Calculated properties

Compound	Space group	Functional	Result	experimental value
copper sulfate (CuSO4)	P2_1/m	r2SCAN+rVV10	modulus of rigidity (G) 18.8 GPa; E 46.0 GPa; Poisson ratio 0.23; ρ_calc 3.61 g cm⁻³; bulk modulus −V(∂P/∂V) 25.5 GPa; universal anisotropy factor A_U 1.3	CuSO4 (chalcocyanite, Pnma): density 3.89 g/cm³ (calculated from the cell, X-ray cell)
Al1 Ba1 Pd1 Pt1	R3m	r2SCAN	modulus of rigidity (G) 25.8 GPa; E 68.4 GPa; Poisson ratio 0.32; ρ_calc 8.20 g cm⁻³; bulk modulus −V(∂P/∂V) 64.3 GPa; universal anisotropy factor A_U 0.24	-
Ca3 Co2 O14 Si4	Cm	r2SCAN+U	modulus of rigidity (G) 28.7 GPa; E 76.8 GPa; Poisson ratio 0.34; ρ_calc 3.09 g cm⁻³; bulk modulus −V(∂P/∂V) 75.5 GPa; universal anisotropy factor A_U 2.3	-
Co3 Ga1 Y4	Pmm2	r2SCAN	modulus of rigidity (G) 21.3 GPa; E 57.4 GPa; Poisson ratio 0.35; ρ_calc 5.77 g cm⁻³; bulk modulus −V(∂P/∂V) 61.2 GPa; universal anisotropy factor A_U 1.3	-
Li6 O4 Zn1	P4_2/nmc	r2SCAN	modulus of rigidity (G) 65.8 GPa; E 160 GPa; Poisson ratio 0.22; ρ_calc 2.92 g cm⁻³; bulk modulus −V(∂P/∂V) 94.8 GPa; universal anisotropy factor A_U 0.01	-
Co2 Ga4 Y3	C2/m	r2SCAN	modulus of rigidity (G) 51.5 GPa; E 128 GPa; Poisson ratio 0.24; ρ_calc 6.28 g cm⁻³; bulk modulus −V(∂P/∂V) 82.4 GPa; universal anisotropy factor A_U 0.50	-
Ca1 Pd1 Y1	C2/m	r2SCAN	modulus of rigidity (G) 14.3 GPa; E 38.9 GPa; Poisson ratio 0.37; ρ_calc 4.39 g cm⁻³; bulk modulus −V(∂P/∂V) 47.6 GPa; universal anisotropy factor A_U 2.5	-
Ta3Si	Pnma	r2SCAN	modulus of rigidity (G) 102 GPa; E 263 GPa	-
Ti2CN	P63/mmc	r2SCAN	modulus of rigidity (G) 188 GPa; E 458 GPa	Ti2CN (alloy, Fm-3m): Young's modulus 430 GPa (sound velocity)
Co2 Ga3 Sc1	Cmcm	r2SCAN	modulus of rigidity (G) 53.7 GPa; E 139 GPa; Poisson ratio 0.30; ρ_calc 7.05 g cm⁻³; bulk modulus −V(∂P/∂V) 115 GPa; universal anisotropy factor A_U 0.61	-
Ni3 Si1 Zr2	P6_3/mmc	r2SCAN	modulus of rigidity (G) 91 GPa; E 233 GPa	-
Hf2 Se3	C2/m	r2SCAN	modulus of rigidity (G) 45 GPa; E 112 GPa	-